* AlReSi [No. 107]: r²SCAN volume 13.5 Å³/atom
* I5MnW [No. 20]: r2SCAN+U+rVV10 volume 37.8 Å³/atom
* SrClF (strontium fluorochloride) [No. 166]: r2SCAN+rVV10 volume 23.1 Å³/atom [experiment: SrClF (P4/nmm): volume 19.74 Å³/atom (diffraction)]
* hexagonal La2O3 [P-3m1], at 2.5 GPa: GGA-PBEsol volume 15.6 Å³/atom [experiment: La2O3 (Ia-3) at ambient pressure: volume 18.62 Å³/atom (diffraction)]
* Co2O5P [No. 2]: r2SCAN+U volume 10.3 Å³/atom
* wurtzite GeC [P63mc]: GFN1-xTB (tight binding) volume 12.4 Å³/atom
* HfZrN [Cmmm]: r²SCAN volume 15.7 Å³/atom
* AuCu [No. 59]: EAM (force field) (remark: doubtful: it relaxed to a cell whose proportions differ from the given one's by over 8%) volume 14.6 Å³/atom [experiment: AuCu (P4/mmm): volume 14.39 Å³/atom (diffraction)]
* Ba2ZnAlGe2 [P3m1]: GGA-PBEsol volume 27.1 Å³/atom
* Li2BeF4 (FLiBe) [No. 227]: GGA-PBEsol volume 8.3 Å³/atom [experiment: Li2BeF4 (R-3): volume 10.82 Å³/atom (diffraction)]
* Ag3Cu3Sn2 [P-6m2]: r²SCAN volume 16.6 Å³/atom
* ZrTaN2 [P-6m2]: GGA-PBEsol volume 11.0 Å³/atom
* NaYS2 (sodium yttrium sulfide) [No. 166]: DFT-LDA volume 21.2 Å³/atom [experiment: volume 22.49 Å³/atom (302 K, diffraction)]
* LaYAl2O6 [P21/m]: GGA-PBE volume 10.8 Å³/atom
* BEuPt4 [No. 191]: r²SCAN volume 16.5 Å³/atom [experiment: volume 16.94 Å³/atom (293 K, diffraction)]
* B6Cr2Th [No. 71]: r²SCAN volume 9.4 Å³/atom [experiment: volume 9.67 Å³/atom (diffraction)]